## monoclinic C6H8Cl2N2O2Zn (space group Pc, monoclinic)
r²SCAN+rVV10 shifted to the HSE06 gap results
589 nm refractive index along an indicatrix axis inclined at 43° to a: 1.59
n (E ∥ b, λ = 589 nm): 1.69
refractive index at 589 nm at 30° to the c axis: 1.75

## BiAlO3/CaSn0.5Hf0.5O3 heterostructure, pseudomorphic on BiAl0.75Y0.25O3(001)
a dielectric-dependent hybrid with spin–orbit coupling results
remark: this method failed a lab check: barrier for electrons
CBO (CaSn0.5Hf0.5O3 − BiAlO3): 3.089 eV

## orthorhombic manganese indium fluoride (MnIn2F5) (space group Pbcn, orthorhombic)
r²SCAN+U results
mean atomic volume: 17.0 Å3/atom

## monoclinic La4SeBr5 (space group C2/m, monoclinic)
r²SCAN+rVV10 results
visible transmittance T_vis at a film thickness of 10 nm: 65 %
width of the hyperbolic region: 0.31 eV
⟨ε_2^inter⟩ (800–2500 nm): 17

## orthorhombic Rb2ZnSn intermetallic (space group Cmcm, orthorhombic), 119Sn Mössbauer effect
DFT-r2SCAN results
isomer shift (IS) at the Sn site relative to CaSnO3 or SnO2: 1.99 mm/s
Sn Mössbauer ΔE_Q: -0.13 mm/s
principal EFG component V_zz at the Sn site: 1.51 ×10²¹ V/m²
η of the EFG at Sn: 0.47

## monoclinic zirconium molybdenum germanide (Zr2Mo3Ge4) (space group P2_1/c, monoclinic)
DFT-r2SCAN results
mean atomic volume: 16.6 Å3/atom

## orthorhombic TlAlSiO4 (space group Pnma, orthorhombic)
DFT-r2SCAN results
average phonon frequency of the Tl atoms: 45 cm^-1
average phonon frequency of the Al atoms: 491 cm^-1
average phonon frequency of the Si atoms: 598 cm^-1
average phonon frequency of the O atoms: 486 cm^-1

## CaTi2WO8 (space group C2/m)
DFT-r2SCAN results
magnitude of C_Q(Ti): 38.9 MHz
maximum titanium nuclear quadrupole resonance (NQR) frequency: 8.29 MHz
principal EFG component V_zz at the W site: -7.56 ×10²¹ V/m²
η of the EFG at W: 0.89

## SnSbSe (space group P3m1)
r²SCAN+rVV10 results
E_f: -0.27 eV atom⁻¹

## orthorhombic TiP2S6 (space group Fdd2, orthorhombic)
r²SCAN shifted to the HSE06 gap results
calculated energy difference ΔE (absorption onset minus band gap): 0.03 eV
direct absorption onset at α = 10 μm⁻¹: 2.46 eV
α_direct at λ = 589 nm: 0.00 per μm
maximum theoretical PV efficiency for a 0.5-micrometer-thick absorber (direct absorption only): 14.1 %

## monoclinic barium lead tin oxide (Ba2PbSnO6) (space group C2/m, monoclinic)
mBJ results
remark: doubtful
hole eff. mass (directional harmonic avg.): 2.071 mₑ

## ZnGeN2 (space group I-42d)
DFT-r2SCAN results
frequency of the strongest Raman-active phonon: 620 cm^-1
area percentage of the strongest Raman peak: 87
Raman scattering efficiency S of the strongest mode: 480 ×10⁻⁹ per cm per sr
total Raman scattering efficiency S: 550 ×10⁻⁹ per cm per sr
directionally averaged high-frequency permittivity: 5.62

## trigonal Ga8TeSe4S3 (space group P3m1, trigonal)
r²SCAN+D3(BJ) results
length of lattice vector a: 3.733 Å
c-axis length: 31.93 Å

## Pm-3m Sr3SnO(100) on Pnma Cd2GeAs4(001)
r²SCAN+rVV10 results
remark: this method failed a lab check: work of separation
work of interfacial separation: 1.28 J m-2

## monoclinic ZnIn2Cl2F2 (space group C2/m, monoclinic)
r²SCAN+rVV10 results
principal EFG component V_zz at the Zn site: -1.30 ×10²¹ V/m²
η of the EFG at Zn: 0.33
magnitude of C_Q(Zn): 3.83 MHz
maximum zinc nuclear quadrupole resonance (NQR) frequency: 1.13 MHz
principal EFG component V_zz at the In site: -5.75 ×10²¹ V/m²
η of the EFG at In: 0.17

## orthorhombic Ca2Pt2Sn intermetallic (space group Immm, orthorhombic)
DFT-r2SCAN results
avg. Bader vol. (Ca): 13.9 Å³
avg. Bader vol. (Pt): 28.9 Å³
avg. Bader vol. (Sn): 27.4 Å³

## tetragonal lanthanum palladium gallium silicide (La2Pd3Ga4Si) (space group P-4m2, tetragonal)
DFT-r2SCAN results
width of the hyperbolic region: 0.00 eV
⟨ε_2^inter⟩ (800–2500 nm): 40

## cubic zirconium iridium nitride (Zr4Ir2N) (space group Fd-3m, cubic)
DFT-r2SCAN results
calculated electronic band gap E_g with SOC included: 0.00 eV

## orthorhombic lanthanum gold silicide (LaAuSi2) (space group Cmcm, orthorhombic)
DFT-r2SCAN results
bulk modulus: 102 GPa

## tetragonal WFePt2 intermetallic (space group I4/mmm, tetragonal), (100) surface, 7.5-Å-thick slab
vdW-DF-C09 results
net magnetic moment μ: 0.55 μ_B/atom

## tetragonal ordered Ta2W0.5Mo0.5 (space group P4/mmm, tetragonal), (110) surface, 9.1-Å-thick slab
DFT-r2SCAN results
workfunction: 4.77 eV

## monoclinic CdAsBr (space group P2_1/m, monoclinic)
r²SCAN+rVV10 results
formation energy relative to the convex hull: 85 meV/atom
cohesive energy: 2.47 eV atom⁻¹
mass density: 5.16 g cm⁻³

## ZrNi5 (space group P6/mmm)
DFT-r2SCAN results
unscreened plasma energy of the conduction electrons: 4.20 eV
lowest of the three principal unscreened plasma energies: 3.92 eV
position of the lowest plasmon resonance: 8.99 eV
−ε_1/ε_2 at 633 nm: 0.43
solar absorptance of an opaque sample: 32 %
visible transmittance T_vis at a film thickness of 10 nm: 20 %

## tetragonal LaAu4In2 intermetallic (space group I4/mmm, tetragonal)
DFT-r2SCAN results
E_f: -0.57 eV atom⁻¹

## orthorhombic Pd4Ni2Ge2Si (space group Amm2, orthorhombic), (010) surface, 10.9-Å-thick slab
DFT-HSE06 results
remark: doubtful: it includes the strain energy of another functional's geometry
surface energy γ: 1.68 J m-2

## orthorhombic calcium manganese oxide (CaMnO3) (space group Imma, orthorhombic)
DFT-HSE06 results
calculated bandgap energy: 2.34 eV
measured: CaMnO3 (Pnma): band gap = 1.55 eV (onset of optical conductivity)

## Ba2MgF6 (space group P-3m1)
DFT-r2SCAN results
formation energy relative to the convex hull: 7 meV/atom
cohesive energy: 5.30 eV atom⁻¹
mass density: 5.34 g cm⁻³

## orthorhombic Mg3Y6AlIn2 intermetallic (space group Immm, orthorhombic)
PET-OMat-S (machine-learned potential) results
polycrystalline shear wave velocity: 2.536 km s⁻¹
θ_D from elastic constants: 283.1 K

## triclinic C32H26Mn2N4O10 (space group P-1, triclinic)
r²SCAN+rVV10 results
mean atomic volume: 9.4 Å3/atom

## åkermanite (Ca2MgSi2O7)
DFT-HSE06 results
calculated bandgap energy: 6.28 eV
measured: optical gap = 7.0 eV (roughly, between 10 K and room temperature, from the excitation spectra of Eu²⁺)

## Ba2MnO3 (space group C2/c), (10-1) surface, ending in BaMn over BaO2
r²SCAN+U results
unoccupied surface-state position below the conduction band edge: 0.80 eV
mean of the two principal surface stresses (tension positive): 0.8 N/m

## orthorhombic manganese uranium oxide (MnUO4) (space group Imma, orthorhombic)
r²SCAN+U results
occupation n_2p per O atom: 4.7
centroid of the occupied O 2p PDOS (E_VBM = 0): -3.84 eV